Computed values

U$_{2}$Nb$_{3}$Ge$_{4}$ in Pnma, orthorhombic was studied in r²SCAN, where its mean atomic volume equals 19.1 Å3/atom.

Within AM05, SrCaPt$_{3}$Zn in R3m, rhombohedral (under an applied pressure of 20 GPa) is found to have a mean atomic volume of 16.5 Å3/atom.

CaAlGeH in P6$_{3}$mc, hexagonal was studied in r²SCAN, where its mean atomic volume equals 18.6 Å3/atom.

MnRh$_{3}$Ga$_{4}$ in P4/mmm, tetragonal was studied in r²SCAN, where its mean atomic volume equals 13.7 Å3/atom.

α-Ti was studied in TM, where its mean atomic volume equals 17.1 Å3/atom. Measurements on it find a volume of 17.64 Å³/atom (diffraction).

LaMgGa in P-62m was studied in r²SCAN+rVV10, where its mean atomic volume equals 25.3 Å3/atom. When it is measured, the volume is 25.56 Å³/atom (diffraction).

Within r²SCAN, RbAg$_{2}$TaTe$_{4}$ in Pna2$_{1}$, orthorhombic is found to have a mean atomic volume of 36.0 Å3/atom.

Within r²SCAN, SrAu$_{2}$Al$_{3}$ in C2/m, monoclinic is found to have a mean atomic volume of 21.4 Å3/atom.

Ac$_{2}$SnS$_{5}$ in Pbam, orthorhombic was studied in r²SCAN, where its mean atomic volume equals 24.5 Å3/atom.

Within r²SCAN, ReRu$_{2}$IrSi$_{6}$ in Pbcn, orthorhombic is found to have a mean atomic volume of 14.0 Å3/atom.

RuOsSi$_{2}$ in P2$_{1}$, monoclinic was studied in r²SCAN, where its mean atomic volume equals 13.2 Å3/atom.

Within HSE06+D3, Cr in Im-3m is found to have a mean atomic volume of 13.4 Å3/atom. Experiment gives it a volume of 11.99 Å³/atom (diffraction).